Crystal  Space group  System  experiment  Theory  Remark  Result
Co2ZnGe  Fm-3m  -  -  DFT-r2SCAN  metallic, and in good metals electrons carry most of the heat  bulk over shear modulus 2.23; longitudinal sound speed 5.70 km/s; transverse sound speed 3.02 km/s; mean sound speed 3.37 km/s; Debye temperature 445 K; minimum lattice thermal conductivity 1.3 W/(m K)
Ca2CuIn6Sn2  P4/mmm  -  -  DFT-r2SCAN  -  states at the Fermi level per eV per atom of its element (Ca 3d) 0.37; states at the Fermi level per eV per atom of its element (Cu 3d) 0.11; states at the Fermi level per eV per atom of its element (In 5s) 0.11; states at the Fermi level per eV per atom of its element (In 5p) 0.39; states at the Fermi level per eV per atom of its element (Sn 5s) 0.13; states at the Fermi level per eV per atom of its element (Sn 5p) 0.37
Nb3CN2  Amm2  -  -  DFT-PBEsol  -  bulk modulus 292 GPa
hexagonal Pd2Ge  -  -  -  DFT-r2SCAN  -  plasma frequency 4.85 eV; rms Fermi velocity 8.07 ×10⁵ m/s; resistivity times mean free path 17.3 ×10⁻¹⁶ Ω m²; lowest plasma frequency 4.54 eV; highest plasma frequency 5.40 eV; resistivity times mean free path along best axis 13.8 ×10⁻¹⁶ Ω m²
Pt12Si5  I4/m  (101) facet  -  DFT-r2SCAN  perhaps lowered by a distortion  surface energy 1.34 J/m2
CdMn2Br6  P-31m  sheet, 2 layers  -  rVV10  -  cleavage energy 0.28 J/m2
Hf6WSi  Pm-3  -  -  DFT-HSE06  -  calculated band gap 0.00 eV
α-quartz silicon dioxide  -  migration of the Ge interstitial, charge state +2  -  CCSD(T) embedded in RPA+  this method missed its lab check  migration barrier (along [0 0 1]) 0.15 eV
fluorite europium difluoride  -  -  -  DFT-r2SCAN  the magnetic order is undecided  magnetic moment 2.33 μB/atom
MgV2O4  P1  -  MgV2O4 (Fd-3m): volume 10.66 Å³/atom (diffraction)  r²SCAN+U  -  volume 10.7 Å³/atom
ScHfSb2  R-3m  -  -  DFT-r2SCAN  -  interband ε2 (0.5 eV) 19; interband ε2 (0.75 eV) 12; interband ε2 (1 eV) 10; interband ε2 (1.25 eV) 10; interband ε2 (1.5 eV) 12; interband ε2 (2 eV) 13
CuZrSnS4  Imma  -  -  DFT-r2SCAN  -  wavelength (dip in reflectance) 490 nm; reflectance (dip in reflectance) 27 %
GaGeTe3  Cmc21  -  -  r²SCAN+rVV10  -  states at the Fermi level per eV per atom of its element (Ga 4s) 0.011; states at the Fermi level per eV per atom of its element (Ga 4p) 0.050; states at the Fermi level per eV per atom of its element (Ge 4s) 0.34; states at the Fermi level per eV per atom of its element (Ge 4p) 0.081; states at the Fermi level per eV per atom of its element (Te 5s) 0.009; states at the Fermi level per eV per atom of its element (Te 5p) 0.58
TlAg2RuCl6  R-3  -  -  r²SCAN+rVV10  -  field gradient Vzz (Tl) -9.76 ×10²¹ V/m²; field gradient's asymmetry (Tl) 0.00; field gradient Vzz (Ag) 4.03 ×10²¹ V/m²; field gradient's asymmetry (Ag) 0.01; field gradient Vzz (Ru) 17.7 ×10²¹ V/m²; field gradient's asymmetry (Ru) 0.10
HfSi/Si(111), with Sr segregated at the interface  -  -  -  DFT-r2SCAN  -  interface energy 1.11 J/m²
Rh9IrZn2  P4/mmm  -  -  DFT-r2SCAN  -  states at Fermi level with spin-orbit coupling 1.02 per eV per atom; cohesive energy with spin-orbit coupling 4.83 eV/atom